compound, space group, system, functional, volume [Å³ per atom], measured
cesium dysprosium zirconium sulfide Cs3Dy3ZrS8, R-3m, -, r²SCAN+rVV10, 29.4, -
cesium silver chromium sulfide Cs2AgCrS4, Fddd, -, r²SCAN+rVV10, 29.4, -
cerium niobium oxide Ce6NbO12, R-3, -, r²SCAN+U, 15.3, -
NaAg3ZrSe2S2, Cmm2, -, MACE-MPA-0 (machine-learned potential), 27.2, -
Sc6Ir2B, Immm, -, DFT-r2SCAN, 18.6, -
Cs2KAsF6, Fm-3m, -, DFT-r2SCAN, 19.7, -
yttrium copper arsenide YCu4As2, P42/mnm, -, DFT-r2SCAN, 15.3, -
NeMo12N9, Imm2, spin-paired calculation, DFT-r2SCAN, 11.2, -
Li10BaLa4Al4SiO20, Cm, -, DFT-HSE06, 11.4, -
Ru3S5F2, P21, -, r²SCAN+rVV10, 14.6, -
barium molybdenum oxide Ba2MoO4, I4/mmm, -, PET-MAD-S 1.6 (machine-learned potential), 15.5, -
palladium zinc arsenide Pd12Zn3As, P4/mmm, -, DFT-r2SCAN, 14.7, -
intermetallic Nb4Rh5Zn, P4/mmm, -, DFT-r2SCAN, 15.2, -
intermetallic Ti5Mn4Cu, P4/mmm, -, DFT-r2SCAN, 13.7, -
Si4C3Ge, I-42m, -, PET-OMat-S (machine-learned potential), 12.8, -
Ni2In-type CaH2, -, initial symmetry P63/mmc, DFT (LDA), 10.3, "CaH2 (Pnma): volume = 12.23 Å³/atom (293 K, diffraction)"
spinel CdIn2O4, -, -, DFT-HSE06, 13.9, volume = 13.75 Å³/atom (diffraction)
In2BiSe, C2/m, -, PET-MAD-S 1.6 (machine-learned potential), 27.9, -
CaNi3Se4, Pmma, -, DFT-r2SCAN, 19.1, -
Al5P2As3, I-4m2, -, vdW-DF2, 23.5, -
Mo9S2, I4/mmm, -, r²SCAN+rVV10, 15.9, -
cerium nickel phosphide CeNi2P2, I4/mmm, -0.8% (100) biaxial strain, DFT-PBEsol, 14.0, -
PaO2I, Cmcm, -, r²SCAN+rVV10, 23.6, -
barium sulfide BaS, R3m, -, AM05, 32.0, BaS (Fm-3m): volume = 32.58 Å³/atom (diffraction)